Measured properties

In the laboratory, BaPbF6 (R-3m, hexagonal axes, 24 atoms per cell, diffraction) shows a unit cell volume of 361.9 Å³.
In the laboratory, NiSe (β, NiAs type, P63/mmc, 4 atoms per cell) shows a unit cell volume of 61.83 Å³.
In the laboratory, UMnO4 (Imma, Z = 4, diffraction) shows a unit cell volume of 313.4 Å³.
According to lab measurements, EuPd2As2 (ThCr2Si2-type, collapsed tetragonal, I4/mmm, Z = 2, 300 K, powder XRD) has a unit cell volume of 190.7 Å³.
In the laboratory, CsInTe2 (C2/c, 64 atoms per cell, 293 K, diffraction) shows a unit cell volume of 2724 Å³.
According to lab measurements, In4Br7 (R-3m, hexagonal axes, 66 atoms per cell, diffraction) has a unit cell volume of 2316 Å³.
In the laboratory, Ni12P5 (LT, I4/m, Z = 2, XRD) shows a unit cell volume of 379.2 Å³.
In the laboratory, K2Se (antifluorite, Fm-3m, 12 atoms per cell) shows a unit cell volume of 455.1 Å³.
According to lab measurements, AgBiP2S6 (P-1, Z = 2, 293 K, diffraction) has a unit cell volume of 433.4 Å³.
In the laboratory, Ca3MnCoO6 (R-3c, hexagonal axes, 66 atoms per cell, diffraction) shows a unit cell volume of 764.1 Å³.
In the laboratory, Tl4V2O7 (P-3m1, 13 atoms per cell, 293 K, diffraction) shows a unit cell volume of 236.2 Å³.
In the laboratory, SnS2 (2H, P-3m1, 3 atoms per cell) shows a unit cell volume of 67.95 Å³.